Simulation summary

crystal; space group; system; theory; remark; computed E_gap [eV]; expt.
CsRb₂Sb₂Br₉; P3̄m1; -; HSE06; -; 2.33; -
Ti₂Cd; P6₃/mmc; -; HSE03; -; 0.00; -
PdAuAl; P6̄2m; -; r2SCAN; -; 0.00; -
CaPdAl₆; P4/mmm; -; HSE06; -; 0.00; -
CaSiPAs; I2₁2₁2₁; -; optB88-vdW; -; 1.14; -
RaHAt; P4/nmm; -; r2SCAN+rVV10; -; 3.22; -
CdAl₄As₄Te; R3m; -; HSE06; -; 1.44; -
Pb₅Se₇; C2/m; -; HSE06; -; 0.00; -
Y₂ZrGeSe₆; P2₁/c; -; HSE06+D3; -; 1.47; -
scheelite-type europium(II) tungstate; -; -; HSE06; -; 1.67; -
breyite (calcium metasilicate); -; -; HSE06; -; 6.59; -
CsCoS₂; Immm; (100) plane strained biaxially by -2.25%, remaining dimensions unchanged; r2SCAN; -; 0.00; -
La₂ZrS₅; Pnma; structure relaxed at the r²SCAN level; HSE06; -; 1.88; -
La₂CoGa; R3m; -; r2SCAN+rVV10; -; 0.00; -
Gd₃VO₇; C222₁; -; HSE06; -; 2.88; -
Ca₈P₅; Amm2; -; r2SCAN+rVV10; -; 0.00; -
Ag₂ZrF₆; P2₁/c; -; HSE06; -; 4.49; -
WSTe; R3m; at 2 GPa; rev-vdW-DF2; -; 0.50; -
Ga2TeSe4; C2/m; -; DD-RSH-CAM; -; 2.01; -
Tl2LiAgBr2Cl2; Pmm2; on the lattice of Cs2LiAgBr2Cl2; r2SCAN; -; 2.26; -
coesite (SiO2); C2/c; -0.8% biaxial strain in the (010) plane; DSH; -; 10.20; unstrained SiO2 (phase not stated): band gap = 9.0 eV (indirect)
Ba₂Pd₆SnGe; C2/m; -; r2SCAN; -; 0.00; -
Cu₂Al₂Se₃S; Pm; -; optPBE-vdW; -; 2.47; -
TlCu(SO₄)(OH); P2₁/m; -; HSE06; -; 3.89; -
CsGeBiI₆; P3̄1c; -; HSE06; -; 3.10; -
CaCuMg₃₀O₃₂; P4/mmm; -; HSE06; -; 3.69; -
α-MoO3; Pnma; -; HSE06; it relaxed far from the starting structure; 3.50; band gap = 3.2 eV (orthorhombic alpha-MoO3)
barium cuprate; C2; -; HSE06+D3; -; 2.53; -
C₁₂F₈N₄S₂; C2/m; under 1.5 GPa; r2SCAN; -; 0.37; -
BiSbTe₂S; R3m; -; HSE06; -; 0.83; -
KTl₂CdCl₅; Immm; -; HSE06; -; 4.05; -
α-hafnium nitride bromide; -; -; HSE06; -; 3.23; -